r2SCAN meta-GGA gives La4SbAs2Te [P2/m, No. 10] a volume of 32.1 Å³/atom.
r2SCAN meta-GGA predicts that platinum tin antimonide (Pt7SnSb2) [I4/mmm, No. 139] has a states at the Fermi level per eV per atom of its element (Pt 5d) of 0.16, a states at the Fermi level per eV per atom of its element (Sn 5s) of 0.040, a states at the Fermi level per eV per atom of its element (Sn 5p) of 0.19, a states at the Fermi level per eV per atom of its element (Sb 5s) of 0.028 and a states at the Fermi level per eV per atom of its element (Sb 5p) of 0.19.
r2SCAN and PBEsol+U gives copper iron selenide (CuFeSe2) [P-42m, No. 111] an electronic permittivity of 16.5, an ionic permittivity of 2.23, a refractive index of 4.07, a birefringence of 0.288, a reflectance below the gap of 0.366 and an electronic polarisability of 16.7 Å³ per formula unit.
r2SCAN meta-GGA predicts that intermetallic CaPdGa4 [Pmma, No. 51] has a states at the Fermi level per eV per atom of its element (Ca 3d) of 0.23, a states at the Fermi level per eV per atom of its element (Pd 4d) of 0.25, a states at the Fermi level per eV per atom of its element (Ga 4s) of 0.14 and a states at the Fermi level per eV per atom of its element (Ga 4p) of 0.22.
r2SCAN meta-GGA gives rubidium dysprosium molybdenum oxide (RbDyMo2O8) [P-3m1, No. 164] a mean electron mass of 1.60 m_e.
HSE06 hybrid DFT predicts that the (010) surface of calcium silver fluoride (CaAgF3) [Pnma, No. 62] (top layer AgF, then F, from the bulk band edges) has a surface ionization energy of 7.49 eV.
r2SCAN+U predicts that cesium cerium zinc bromide (CsCeZn2Br8) [R-3, No. 148] has a field gradient Vzz (Cs) of 3.36 ×10²¹ V/m², a field gradient's asymmetry (Cs) of 0.00, a quadrupole coupling size (Cs) of 0.278 MHz, a highest NQR line (Cs) of 0.060 MHz, a field gradient Vzz (Zn) of -4.28 ×10²¹ V/m² and a field gradient's asymmetry (Zn) of 0.00.
DFT (PBEsol) gives AlGaNP [P3m1, No. 156] (under uniaxial strain of +1.5% in the [0001] direction) a lowest optical phonon at the zone centre (negative if imaginary) of 111.6 cm⁻¹.
LAK gives ordered Hf1.5Zr0.5BS [P3m1, No. 156] a theoretical band gap of 0.00 eV.
r2SCAN+U and HSE06 gives Ba4Mn3O10B [Amm2, No. 38] (remark: signs depend on the cell's orientation) a piezoelectric stress coefficient (e15) of -0.19 C/m², a piezoelectric stress coefficient (e24) of 0.94 C/m², a piezoelectric stress coefficient (e31) of -0.26 C/m², a piezoelectric stress coefficient (e32) of -0.01 C/m² and a piezoelectric stress coefficient (e33) of 0.06 C/m².
r2SCAN meta-GGA gives Cd2P3Cl [C2/c, No. 15] a theoretical least direct gap of 1.92 eV.
r2SCAN+U gives WO2 [Fm-3m] a volume of 10.1 Å³/atom. As measured, WO2 (P21/c) has a volume of 11.09 Å³/atom (diffraction).